Experiment gives unstrained Bi3O2S3 (I4/mmm) a = 3.967, c = 41.285 Å (diffraction). We ran r²SCAN+D3(BJ) on Bi3O2S3 (I4/mmm) (uniaxial strain ε = -1.5% along [100]) and found that its lattice constant c is 42.55 Å, its density is 7.678 g/cm^3, its mean NN distance is 2.393 Å, its shortest O–neighbor distance in the first coordination shell is 2.319 Å, its longest O bond length in the first coordination shell is 2.345 Å and its average transverse strain is 0.521 %.
We ran DFT-HSE06 on AsGa5PSb3 (Imm2) (at 1 GPa) (remark: doubtful: two programs disagree under PBEsol) and found that its lattice constant c is 29.33 Å.
When unstrained BaCrO4 (hashemite, Pnma) is measured, the density is 4.5 g/cm³. We ran DFT-r2SCAN on barium chromate (BaCrO4) (I41/a) (uniaxial strain ε = -1.5% along [100]) and found that its lattice constant c is 13.26 Å, its density is 4.470 g/cm^3, its mean NN distance is 1.839 Å, its shortest Cr–neighbor distance in the first coordination shell is 1.655 Å, its longest Cr bond length in the first coordination shell is 1.658 Å and its average transverse strain is 0.655 %.
Experimentally, C20H20F6O4PS12 (P-1) has a = 5.781, b = 9.22, c = 15.784 Å (single crystal, 293 K, single-crystal X-ray diffraction, on the paper's own axes). When C20H20F6O4PS12 (P-1) (at 0.5 GPa) is calculated with r²SCAN+D3(BJ) (remark: doubtful: two programs disagree under rVV10), the lattice constant c is 15.85 Å.
When Al3GaN2Sb2 (P3m1) is calculated with DFT-r2SCAN (remark: doubtful), the lattice constant c is 17.12 Å.